Simulation summary

| crystal | space group | theory | remark | result | measured |
|---|---|---|---|---|---|
| PaBa2KS5 | Immm, #71 | r²SCAN+rVV10 shifted to the HSE06 gap | - | static refractive index n(0) 2.19; electronic part of the relative permittivity (ε_el) 4.81; 589 nm refractive index 2.35; zero-frequency electronic birefringence Δn(0) 0.101; refractive-index anisotropy at 589 nm 0.107; photon energy at which the direct absorption coefficient reaches 1 μm⁻¹ 2.72 eV | - |
| Na3AsSe3 | P213 | r²SCAN+rVV10 shifted to the HSE06 gap | - | static refractive index n(0) 2.33; electronic part of the relative permittivity (ε_el) 5.44; 589 nm refractive index 2.55; Abbe value 6.2; photon energy at which the direct absorption coefficient reaches 1 μm⁻¹ 2.89 eV; calculated energy difference ΔE (absorption onset minus band gap) 0.05 eV | - |
| TiFeMgO4 | P41, #76 | r²SCAN+U shifted to the HSE06 gap | - | static refractive index n(0) 2.09; electronic part of the relative permittivity (ε_el) 4.36; 589 nm refractive index 2.20; zero-frequency electronic birefringence Δn(0) 0.006; refractive-index anisotropy at 589 nm 0.009; photon energy at which the direct absorption coefficient reaches 1 μm⁻¹ 2.47 eV | - |
| GaAgO2 | I-42d, #122 | r²SCAN shifted to the HSE06 gap | - | static refractive index n(0) 2.05; electronic part of the relative permittivity (ε_el) 4.20; 589 nm refractive index 2.25; zero-frequency electronic birefringence Δn(0) 0.032; refractive-index anisotropy at 589 nm 0.295; photon energy at which the direct absorption coefficient reaches 1 μm⁻¹ 1.78 eV | - |
| PaNa3I2Cl6 | C2/m, #12 | r²SCAN+rVV10 shifted to the HSE06 gap | - | static refractive index n(0) 1.83; electronic part of the relative permittivity (ε_el) 3.36; 589 nm refractive index 1.97; zero-frequency electronic birefringence Δn(0) 0.039; refractive-index anisotropy at 589 nm 0.108; photon energy at which the direct absorption coefficient reaches 1 μm⁻¹ 2.20 eV | - |
| Gd5As2O10I | C2/m, #12 | r²SCAN shifted to the HSE06 gap | - | static refractive index n(0) 2.10; electronic part of the relative permittivity (ε_el) 4.42; 589 nm refractive index 2.16; zero-frequency electronic birefringence Δn(0) 0.073; refractive-index anisotropy at 589 nm 0.080; Abbe value 28 | - |
| CsBe2AcF8 | R-3 | r²SCAN shifted to the HSE06 gap | - | static refractive index n(0) 1.43; electronic part of the relative permittivity (ε_el) 2.04; 589 nm refractive index 1.43; zero-frequency electronic birefringence Δn(0) 0.001; refractive-index anisotropy at 589 nm 0.001; Abbe value 110 | - |
| GaPBr | R-3m | r²SCAN+rVV10 shifted to the HSE06 gap | - | static refractive index n(0) 2.47; electronic part of the relative permittivity (ε_el) 6.10; 589 nm refractive index 2.66; zero-frequency electronic birefringence Δn(0) 0.149; refractive-index anisotropy at 589 nm 0.097; photon energy at which the direct absorption coefficient reaches 1 μm⁻¹ 2.62 eV | - |
| C12H18ClIrO | P-1 | r²SCAN+rVV10 shifted to the HSE06 gap | - | static refractive index n(0) 1.77; electronic part of the relative permittivity (ε_el) 3.13; 589 nm refractive index 1.81; zero-frequency electronic birefringence Δn(0) 0.160; refractive-index anisotropy at 589 nm 0.186; Abbe value 30 | - |
| LiBH3 | C2/m, #12 | r²SCAN shifted to the HSE06 gap | - | static refractive index n(0) 1.75; electronic part of the relative permittivity (ε_el) 3.08; 589 nm refractive index 1.78; zero-frequency electronic birefringence Δn(0) 0.043; refractive-index anisotropy at 589 nm 0.048; Abbe value 41 | - |
| PaLi4Se4 | C2/m, #12 | r²SCAN shifted to the HSE06 gap | - | static refractive index n(0) 2.01; electronic part of the relative permittivity (ε_el) 4.04; 589 nm refractive index 2.08; zero-frequency electronic birefringence Δn(0) 0.101; refractive-index anisotropy at 589 nm 0.121; photon energy at which the direct absorption coefficient reaches 1 μm⁻¹ 2.93 eV | - |
| Sc2Rb3Cl9 | R-3c, #167 | r²SCAN+rVV10 shifted to the HSE06 gap | - | static refractive index n(0) 1.74; electronic part of the relative permittivity (ε_el) 3.02; 589 nm refractive index 1.77; zero-frequency electronic birefringence Δn(0) 0.021; refractive-index anisotropy at 589 nm 0.023; Abbe value 35 | - |
| InPbLiO4 | Imma, #74 | r²SCAN shifted to the HSE06 gap | - | static refractive index n(0) 1.99; electronic part of the relative permittivity (ε_el) 3.97; 589 nm refractive index 2.06; zero-frequency electronic birefringence Δn(0) 0.048; refractive-index anisotropy at 589 nm 0.054; photon energy at which the direct absorption coefficient reaches 1 μm⁻¹ 3.36 eV | - |
| Sn2Ca6NF | Fm-3m, #225 | r²SCAN shifted to the HSE06 gap | - | static refractive index n(0) 3.65; electronic part of the relative permittivity (ε_el) 13.3; 589 nm refractive index 3.47; photon energy at which the direct absorption coefficient reaches 1 μm⁻¹ 0.61 eV; calculated energy difference ΔE (absorption onset minus band gap) 0.00 eV; photon energy at which the direct absorption coefficient reaches 10 μm⁻¹ 1.18 eV | - |
| LiNiCl4 | P-1 | r²SCAN+U+rVV10 shifted to the HSE06 gap | - | static refractive index n(0) 2.39; electronic part of the relative permittivity (ε_el) 5.71; 589 nm refractive index 2.33; zero-frequency electronic birefringence Δn(0) 0.691; refractive-index anisotropy at 589 nm 1.351; photon energy at which the direct absorption coefficient reaches 1 μm⁻¹ 1.58 eV | - |
| TbNaFr2I6 | Fm-3m, #225 | r²SCAN+rVV10 shifted to the HSE06 gap | 4f levels left out | static refractive index n(0) 1.92; electronic part of the relative permittivity (ε_el) 3.67; 589 nm refractive index 1.98; Abbe value 20; photon energy at which the direct absorption coefficient reaches 1 μm⁻¹ 4.36 eV; calculated energy difference ΔE (absorption onset minus band gap) 0.18 eV | - |
| NpMgNa2Se4 | P2/m, #10 | r²SCAN shifted to the HSE06 gap | - | static refractive index n(0) 2.38; electronic part of the relative permittivity (ε_el) 5.67; 589 nm refractive index 2.63; zero-frequency electronic birefringence Δn(0) 0.202; refractive-index anisotropy at 589 nm 0.287; photon energy at which the direct absorption coefficient reaches 1 μm⁻¹ 2.23 eV | - |
| Y2MoO6 | C2/c | r²SCAN shifted to the HSE06 gap | - | static refractive index n(0) 2.12; electronic part of the relative permittivity (ε_el) 4.51; 589 nm refractive index 2.18; zero-frequency electronic birefringence Δn(0) 0.097; refractive-index anisotropy at 589 nm 0.111; Abbe value 25 | - |
| TlRbS5 | Cm, #8 | r²SCAN+rVV10 shifted to the HSE06 gap | - | static refractive index n(0) 2.34; electronic part of the relative permittivity (ε_el) 5.47; 589 nm refractive index 2.56; zero-frequency electronic birefringence Δn(0) 0.339; refractive-index anisotropy at 589 nm 0.419; photon energy at which the direct absorption coefficient reaches 1 μm⁻¹ 2.56 eV | - |
| Ag3SbS4 | I-42m, #121 | r²SCAN shifted to the HSE06 gap | - | static refractive index n(0) 2.76; electronic part of the relative permittivity (ε_el) 7.62; 589 nm refractive index 3.17; zero-frequency electronic birefringence Δn(0) 0.032; refractive-index anisotropy at 589 nm 0.019; photon energy at which the direct absorption coefficient reaches 1 μm⁻¹ 1.19 eV | - |
| PrGeBO5 | P31, #144 | r²SCAN shifted to the HSE06 gap | - | static refractive index n(0) 1.80; electronic part of the relative permittivity (ε_el) 3.24; 589 nm refractive index 1.82; zero-frequency electronic birefringence Δn(0) 0.042; refractive-index anisotropy at 589 nm 0.044; Abbe value 57 | - |
| GdAu2S4O16 | C2/m, #12 | r²SCAN shifted to the HSE06 gap | - | static refractive index n(0) 1.83; electronic part of the relative permittivity (ε_el) 3.34; 589 nm refractive index 1.97; zero-frequency electronic birefringence Δn(0) 0.214; refractive-index anisotropy at 589 nm 0.439; photon energy at which the direct absorption coefficient reaches 1 μm⁻¹ 2.10 eV | - |
| NaSrVF6 | P312 | r²SCAN+U shifted to the HSE06 gap | - | static refractive index n(0) 1.43; electronic part of the relative permittivity (ε_el) 2.05; 589 nm refractive index 1.44; zero-frequency electronic birefringence Δn(0) 0.010; refractive-index anisotropy at 589 nm 0.010; Abbe value 80 | - |
| FeNa2GeCl6 | P1, #1 | r²SCAN+U shifted to the HSE06 gap | - | static refractive index n(0) 1.90; electronic part of the relative permittivity (ε_el) 3.60; 589 nm refractive index 1.96; zero-frequency electronic birefringence Δn(0) 0.009; refractive-index anisotropy at 589 nm 0.013; Abbe value 19 | - |
| RaSi(PO4)2 | C2/m | r²SCAN shifted to the HSE06 gap | - | static refractive index n(0) 1.64; electronic part of the relative permittivity (ε_el) 2.70; 589 nm refractive index 1.65; zero-frequency electronic birefringence Δn(0) 0.024; refractive-index anisotropy at 589 nm 0.025; Abbe value 88 | - |
| SnS | I4/m | r²SCAN+rVV10 shifted to the HSE06 gap | - | static refractive index n(0) 2.92; electronic part of the relative permittivity (ε_el) 8.55; 589 nm refractive index 3.57; zero-frequency electronic birefringence Δn(0) 0.260; refractive-index anisotropy at 589 nm 0.662; photon energy at which the direct absorption coefficient reaches 1 μm⁻¹ 1.93 eV | SnS (Pnma): electronic permittivity 19 (single crystal, along b, 300 K, oscillator fit to polarised far-infrared reflectivity); SnS (orthorhombic): refractive index 3.6 (single crystal, infrared, extrapolated to zero wavelength, excluding lattice and free-carrier parts, infrared reflection) |
| argyrodite (Ag8GeS6) | - | r²SCAN shifted to the HSE06 gap | - | static refractive index n(0) 2.73; electronic part of the relative permittivity (ε_el) 7.45; 589 nm refractive index 3.02; zero-frequency electronic birefringence Δn(0) 0.057; refractive-index anisotropy at 589 nm 0.047; photon energy at which the direct absorption coefficient reaches 1 μm⁻¹ 1.69 eV | - |
| FeAgF4 | Pmna, #53 | r²SCAN+U shifted to the HSE06 gap | - | static refractive index n(0) 1.68; electronic part of the relative permittivity (ε_el) 2.82; 589 nm refractive index 1.72; zero-frequency electronic birefringence Δn(0) 0.100; refractive-index anisotropy at 589 nm 0.130; Abbe value 18 | - |
| LaTa3O9 | C2/m | r²SCAN shifted to the HSE06 gap | - | static refractive index n(0) 2.09; electronic part of the relative permittivity (ε_el) 4.38; 589 nm refractive index 2.15; zero-frequency electronic birefringence Δn(0) 0.008; refractive-index anisotropy at 589 nm 0.011; Abbe value 27 | - |
| Cu2BiNaO4 | P4/nmm, #129 | r²SCAN shifted to the HSE06 gap | - | static refractive index n(0) 2.26; electronic part of the relative permittivity (ε_el) 5.10; 589 nm refractive index 2.45; zero-frequency electronic birefringence Δn(0) 0.417; refractive-index anisotropy at 589 nm 0.607; Abbe value 5.6 | - |
| TlCs4SbCl12 | I41/amd, #141 | r²SCAN+rVV10 shifted to the HSE06 gap | - | static refractive index n(0) 1.83; electronic part of the relative permittivity (ε_el) 3.33; 589 nm refractive index 1.93; zero-frequency electronic birefringence Δn(0) 0.005; refractive-index anisotropy at 589 nm 0.017; photon energy at which the direct absorption coefficient reaches 1 μm⁻¹ 2.31 eV | - |
| C14H11LiO4 | P-1, #2 | r²SCAN+rVV10 shifted to the HSE06 gap | - | static refractive index n(0) 1.76; electronic part of the relative permittivity (ε_el) 3.09; 589 nm refractive index 1.81; zero-frequency electronic birefringence Δn(0) 0.433; refractive-index anisotropy at 589 nm 0.490; Abbe value 21 | - |